## monoclinic ordered Hf0.75Zr0.25S1.75Se0.25 (space group Pm, monoclinic)
r2SCANh results
computed width of the largest electronic gap close to E_F: 1.650 eV
computed energy of the lowest unoccupied state relative to the highest occupied state: 1.650 eV

## monoclinic GaCr3Se5 (space group C2/m, monoclinic)
r²SCAN results
effective density of states in the valence band at 300 K: 2.7e+19 per cm³
separation of the two highest valence bands in the VBM spin channel: 0.28 eV
E_VBM − E_VBM(opposite spin): 0.49 eV

## orthorhombic Ba6Au3Sb2As (space group Immm, orthorhombic)
GGA-PBEsol results
arithmetic mean of the Voigt and Reuss shear moduli: 20.28 GPa
Hill Young's modulus E_H: 51.65 GPa
highest phonon frequency at q = 0 for the cell used in the calculation: 120.1 cm⁻¹
energy relative to the composition-weighted average of Ba2AuSb and Ba2AuAs in their Fm-3m forms: -0.788 meV per atom
polycrystalline Poisson's ratio ν (Hill average): 0.273
aggregate compressional wave velocity V_P: 2.950 km s⁻¹

## orthorhombic Ru4Al3Ge (space group Pmmm, orthorhombic)
r²SCAN results
number of electrons in occupied 4p states per Ge atom: 2.6
band center ε_4p − E_F of occupied Ge states: -4.51 eV

## monoclinic AgPdAuSn4 (space group P2/m, monoclinic)
r²SCAN results
computed energy gap: 0.00 eV

## In7GaAs8 (space group F-43m)
r2SCAN+rVV10 results
κ_lat along the a axis at 300 K from the phonon Boltzmann equation in r2SCAN: 17.34 W/(m K)
phonon thermal conductivity along b at 300 K from r²SCAN Boltzmann transport calculations: 17.34 W/(m K)
lattice thermal conductivity κ_L in the c direction at 300 K from the phonon BTE with the r2SCAN functional: 17.34 W/(m K)
thermal-conductivity-weighted median phonon mean free path at 300 K from r2SCAN BTE calculations: 326.6 nm
direction-averaged phonon thermal conductivity of the isotopically pure crystal at 300 K from the Boltzmann transport equation with r2SCAN: 17.38 W/(m K)
τ_4ph⁻¹/τ_tot⁻¹ for heat-carrying modes (r2SCAN-BTE, T = 300 K): 18.9 %

## tetragonal Ti3Cu4 (space group I4/mmm, tetragonal)
AM05 results
remark: doubtful: the run may have ended in a false, metastable or unconverged electronic or spin state
net spin moment: 0.00 μB/atom

## orthorhombic Ce2NiPuS5 (space group Cmc21, orthorhombic)
r²SCAN results
magnetic moment on the nickel atom: -0.75 Bohr magnetons
magnetic moment on the plutonium atom: 4.59 Bohr magnetons

## tetragonal Ca2PtCu3Ga4 (space group P-4m2, tetragonal)
r²SCAN results
ε_2^inter(3 eV): 4.7
ε_2^inter(5 eV): 6.6

## rhombohedral LaIrP2 (space group R-3m, rhombohedral)
r²SCAN results
E_form: -1.22 eV atom⁻¹

## orthorhombic Pd5PtCu2 (space group Pbam, orthorhombic)
r²SCAN results
reflectance at 450 nm: 65 %
reflectance at 550 nm: 69 %
reflectance at 633 nm: 71 %
reflectance at 650 nm: 72 %

## TiO2 (space group I41/amd), Al migration by the interstitial mechanism, anatase, charge +3
r²SCAN results
migration energy (E_m) for three-dimensional transport: 1.09 eV

## rhombohedral CdGaBiSe (space group R3m, rhombohedral)
DFT-LDA results
minimum optical phonon frequency ω_min at the Γ point (imaginary modes negative): 34.01 cm⁻¹

## CsTcH2F8 (space group P-1)
r²SCAN results
hole effective mass at 7° from the b axis: 20 m0

## monoclinic TiV2S6 (space group C2/m, monoclinic)
r2SCAN+rVV10 results
V quadrupolar coupling magnitude: 5.22 MHz
V NQR frequency ν_NQR (highest line): 1.11 MHz

## triclinic Bi3AsTe3S3 (space group P1, triclinic)
rev-vdW-DF2 results
net spin moment: 0.00 μB/atom

## trigonal LiInSnF6 (space group P-31c, trigonal)
r²SCAN results
conduction-band effective mass: 0.65 m0

## tetragonal Sr2ZnSn2OS6 (space group P-421m, tetragonal)
HSE06+D3 results
computed minimum direct band gap: 3.26 eV
measured: band gap = 3.52 eV

## Zn(0001) on Li2O(111) (antifluorite structure)
r2SCAN+rVV10 results
equilibrium interfacial distance d_0: 2.48 Å

## hexagonal Gd3PtP3 (space group P63/mmc, hexagonal)
r²SCAN results
V/N: 21.9 Å3/atom

## hexagonal SrIr6Ge3Si (space group P-6m2, hexagonal)
r²SCAN results
ε_1 at 633 nm: 5.6
ε″(633 nm): 22

## monoclinic C4H9CuNO3 (space group P21/c, monoclinic)
r2SCAN+rVV10 results
energy above the hull (EAH): 170 meV per atom
cohesive energy (E_coh): 4.30 eV atom⁻¹
mass density: 2.07 g/cm3

## Hf5Pt4Au (space group P4/mmm)
PET-OMat-S (machine-learned potential) results
remark: without LO-TO splitting
highest Γ-point phonon frequency: 146 cm⁻¹

## tetragonal Tl2PbCuCl6 (space group I4mm, tetragonal)
HSE results
largest sphere-integrated Cu moment magnitude: 0.64 Bohr magnetons